hafnium tin oxide HfSnO4 (P2_1/c) by LAK => calculated Eg (direct) 3.631 eV
MgSiPAs (I212121) by PBEsol => calculated Eg (direct) 1.089 eV
Zr2S3Se (C2/m) by HSE06+D3(BJ) => calculated Eg (direct) 1.283 eV, direction-averaged hole mass mh (harmonic mean) 0.458 m_0
stannic oxide (I4/m) by GW (G0W0@r2SCAN) => calculated Eg (direct) 4.007 eV; vs observed: SnO2 (tetragonal, P42/mnm): band gap = 3.6 eV
SrHfO3 (Cmcm), +1% uniaxial strain along [100] by mBEEF => calculated Eg (direct) 3.978 eV; vs observed: SrHfO3 (Pnma): band gap = 6.1 eV (film, spectroscopic ellipsometry)
CdHg2STe2 (Imm2), (100) surface, 4.5 Å film by HSE06 => calculated Eg (direct) 1.696 eV
disilver trioxide (Fdd2) by LAK => calculated Eg (direct) 0.916 eV
indium gallium zinc oxide (R3m), at 10 GPa by HSE06 => calculated Eg (direct) 3.257 eV; vs observed: InGaZnO4 (R-3m) at ambient pressure: band gap = 3.27 eV (powder, optical gap)
C2Cl16Si6 (P-1), at 3 GPa by GW (G0W0@r2SCAN) => calculated Eg (direct) 7.144 eV
magnesium boronitride (P4/mmm) by WC => calculated Eg (direct) 0.483 eV
francium barium fluoride FrBa2F5 (I4/mmm), on the lattice of FrPb2F5 by r2SCAN+SOC => calculated Eg (direct) 6.580 eV
Ga5AlP4As2(010) surface (Cm), 17.5 Å film by r2SCAN => calculated Eg (direct) 1.673 eV
Cd2Zn2S3Se (Pm), on the lattice of Mg2Zn2S3Se by HISS+SOC => calculated Eg (direct) 2.995 eV
francium gallium bismuth oxide Fr2Ga2Bi2O (C2/m) by r2SCANh => calculated Eg (direct) 0.831 eV
AlSiCN (P3m1), -1.2% biaxial strain in the (0001) plane by r2SCAN => calculated Eg (direct) 4.856 eV
MgGa2Se2Te2 (C2), +1% biaxial strain in the (100) plane by r2SCAN => calculated Eg (direct) 1.931 eV
bismuth selenide bromide (P2_1/m), on the lattice of BiSeI by HSE06+D3 => calculated Eg (direct) 2.468 eV, optical transition energy (median) 5.077 eV; vs observed: BiSeBr (Pnma): smallest direct gap = 1.54 eV (film, room-temperature photoluminescence peak)
CaTl2Se2O8 (R-3m) by DD-r2SCANH => calculated Eg (direct) 6.969 eV
copper silver molybdenum telluride CuAg3Mo2Te8 (F222), +1% biaxial strain in the (010) plane by GW (G0W0@r2SCAN) => calculated Eg (direct) 0.953 eV
beryllium silver titanium oxide BeAg2TiO4 (I-42m) by MGGAC => calculated Eg (direct) 1.812 eV
strontium magnesium antimonide Sr2MgSb2 (Cmc2_1), -2.4% uniaxial strain along [001], other dimensions held by DD-r2SCANH => calculated Eg (direct) 1.856 eV
CaMg3Se4 (Cm), at 1 GPa by GW (G0W0@r2SCAN) => calculated Eg (direct) 3.407 eV
gallium monosulfide (R-3m), at 4 GPa by r2SCANh => calculated Eg (direct) 2.844 eV; vs observed: GaS (3-layer polytype, R-3m): band gap = 2.55 eV (film, room-temperature photoluminescence)
strontium lithium oxide SrLi2O2 (I4_1/amd) by DSH => calculated Eg (direct) 6.513 eV
indium gallium nitride In4GaN5 (I4/m), -1.6% uniaxial strain along [100] by HSE06 => calculated Eg (direct) 2.148 eV, E_strain 2.521 meV per atom, σ (uniaxial, tension positive) -4.136 GPa; vs observed: Ga0.2In0.8N (alloy, P63mc): band gap = 0.98 eV (film, 10 K, photoluminescence)
La2Br4ICl (Amm2), at 1 GPa by HSE06 => calculated Eg (direct) 3.334 eV
K4H2ClBr (P2/m), at 2 GPa by HSE06 => calculated Eg (direct) 5.065 eV
In2Ga2BAs5 (I-4m2), +3% uniaxial strain along [110] by HSE06 => calculated Eg (direct) 0.444 eV
lead zirconium oxide Pb2Zr3O8 (C2/m), +1% biaxial strain in the (010) plane by MN12-SX => calculated Eg (direct) 4.773 eV
Sc2TaN3O (Immm) by HSE06 => calculated Eg (direct) 1.128 eV, direction-averaged hole mass mh (harmonic mean) 0.597 m_0
strontium yttrium copper sulfide SrYCuS3 (Cmcm) by HSE06 => calculated Eg (direct) 2.514 eV
La2O2Se (I4/mmm), -0.5% biaxial strain in the (001) plane by HSE06 => calculated Eg (direct) 3.604 eV